CrO2 (chromium oxide) (Pnma, no. 62)
functional: r²SCAN+U
mean net atomic charge of Cr from Bader analysis: 2.06 e
mean net atomic charge of O from Bader analysis: -1.03 e

BiTaO4 (bismuth tantalum oxide) (Pnc2, no. 30), (0 1 0) slab, O-terminated, with O and BiTa beneath
functional: r2SCAN meta-GGA
outward displacement of the outermost O atoms relative to the slab centre: -0.25 Å

intermetallic CoSn2 (Cmce, no. 64)
functional: r2SCAN meta-GGA
C44: 58.4 GPa
C55: 49.2 GPa
C66: 49.6 GPa

Sc2S3 (scandium sulfide) (C2/m, no. 12), temperature: 300 K
functional: r2SCAN meta-GGA
κ_L along a: 5.8 W/mK
b-direction phonon thermal conductivity k_ph: 5.4 W/mK
phonon thermal conductivity parallel to c: 4.8 W/mK

D03 Fe3Si
functional: DFT (PBEsol)
electron-phonon mass enhancement parameter λ of minority-spin carriers: 0.36
spin-resolved λ_tr for the minority channel: 0.37

β-CrPO4 (Cmcm)
functional: r²SCAN+U
rigidity modulus: 89.0 GPa
elastic modulus: 219 GPa
lateral contraction ratio ν: 0.23
density ρ: 3.94 g/cc
bulk modulus of elasticity: 125 GPa
Ranganathan–Ostoja-Starzewski anisotropy index: 0.51

zinc-blende SZn (F-43m, no. 216), uniaxially strained by -1% along [001]
functional: PBEsol+U+D3(BJ)-ATM
min. optical phonon freq. at Γ (imag. as negative): 294.9 cm^-1
average ε_∞: 5.835
n_avg (long-wavelength limit, mean over directions): 2.416
linear birefringence (e-ray index minus o-ray index): -0.011
expt.: unstrained SZn (F-43m): electronic permittivity 5.13; unstrained SZn (wurtzite, P63mc): size of the birefringence 0.02; unstrained SZn (zincblende, F-43m): refractive index 2.36 (single crystal, n0)

AgAuO2 (P21/c), Ag vacancy, in equilibrium with the phases into which the crystal would decompose
functional: r²SCAN with HSE06 band edges
energy of defect formation with the Fermi level at the gap centre: 0.97 eV

Cu2GeMgTe4 (I-42m, no. 121)
functional: a search for surface states (r²SCAN)
remark: a narrow gap among heavy atoms, without spin-orbit coupling
calculated extension of empty surface states into the gap from the conduction band edge: 0.00 eV
calculated band gap narrowing due to occupied surface states: 0.00 eV
calculated total in-gap energy width of surface states: 0.00 eV

S3SeZr2 (C2/m, no. 12), antisite Se on the S sublattice, Wyckoff 4i, x = 0.13, y = 0, z = 0.19, growth conditions giving the defect its lowest formation energy
functional: r²SCAN+rVV10 with HSE06 band edges
energy of defect formation with the Fermi level at the gap centre: 0.00 eV

monazite-type CaO4Se
functional: r2SCAN meta-GGA
rate of change of the band gap with pressure: 40.2 meV/GPa
calculated volume deformation potential of the band gap a_V: -2.80 eV
calculated derivative of the smallest direct gap with respect to ln V: -2.80 eV
bulk modulus of elasticity: 69.6 GPa

C3GeSi3Sn (Amm2, no. 38), (0 1 0) slab, film thickness 13.8 Å
functional: DFT (PBEsol)
γ_surf: 1.41 J/m^2